Computed values

compound, space group, system, method, result, experiment
Sc2SbTe, P63/mmc, -, r²SCAN+rVV10, density 5.58 g cm⁻³; energy relative to competing phases -15 meV atom⁻¹; atomisation energy per atom 4.72 eV atom⁻¹; total DOS at the Fermi energy 0.61 per eV per atom, -
Mg2SiO4, P-3m1, "+3% biaxial strain in the (0001) plane, other dimensions held", r²SCAN+D3(BJ)-ATM, lowest optical-branch frequency at the BZ center (negative for an imaginary mode) 161.2 cm⁻¹; direction-averaged optical dielectric constant 2.696; direction-averaged n(0) 1.642; double refraction (n_e − n_o) 0.017, "unstrained Mg2SiO4 (forsterite, Pnma): size of the birefringence = 0.035 (at 589 nm, gamma minus alpha); unstrained Mg2SiO4 (olivine): refractive index = 1.651 (at 589 nm, mean index)"
Rb2CuPdF6, I4/mmm, -, r²SCAN, average volume per atom 14.8 A^3/atom, -
InSe3, P1, at 600 K, r²SCAN+rVV10, frequency at which the normalised accumulated lattice thermal conductivity for 100 nm crystallites reaches 50% 30 cm⁻¹; frequency at which the normalised accumulated lattice thermal conductivity for 100 nm crystallites reaches 90% 70 cm⁻¹, -
W2Se3Te, P3m1, -3% biaxial strain in the (0001) plane, GW (G0W0@PBEsol), calculated min. direct gap 1.683 eV, -
SrCaSn3, Cmcm, -, r²SCAN, lightness (L*) 72; CIELAB a* 3; CIELAB b* -4; C* 5, -
LaNi3, R-3m, -, r²SCAN, average volume per atom 15.0 A^3/atom, volume = 15.56 Å³/atom (diffraction)
Eu2Au6Al3, R-3c, -, r²SCAN, 5d-projected local density of states at the Fermi level per eV per europium atom 0.52; 4f-projected local density of states at the Fermi level per eV per europium atom 1.03; 5d-projected local density of states at the Fermi level per eV per gold atom 0.076; 3p-projected local density of states at the Fermi level per eV per aluminum atom 0.51, -
C14H12F2MnO6, P2_1/c, -, r²SCAN+rVV10, Pugh's ratio B/G 2.93; longitudinal sound velocity v_L 4.07 km s⁻¹; transverse elastic wave velocity v_t 1.97 km s⁻¹; average sound speed v_avg 2.21 km s⁻¹; θ_Debye 311 K; glass limit of κ_lat 0.99 W/m-K, -
LuVO4, P4/nbm, -, r²SCAN, band-gap shift per unit pressure -2.9 meV/GPa; calculated band-gap deformation potential dE_g/d ln V 0.47 eV; calculated direct-gap volume deformation potential a_V 0.47 eV; K 162 GPa, "LuVO4 (I41/amd): pressure slope of the gap = 18.9 meV/GPa (by optical absorption, on a single crystal), bulk modulus = 147 GPa (powder, high-pressure X-ray diffraction in methanol-ethanol)"
AgScHfS4, Imma, electrons, HSE06+SOC, thermopower S with 1e+18 carriers/cm³ at 900 K -611 μV K⁻¹; thermopower S with 1e+19 carriers/cm³ at 900 K -416 μV K⁻¹; thermopower S with 1e+20 carriers/cm³ at 900 K -240 μV K⁻¹; thermopower S with 1e+21 carriers/cm³ at 900 K -113 μV K⁻¹, -
Sc2GaP, Cmcm, -, r²SCAN, magnetization M 0.00 μB/atom, -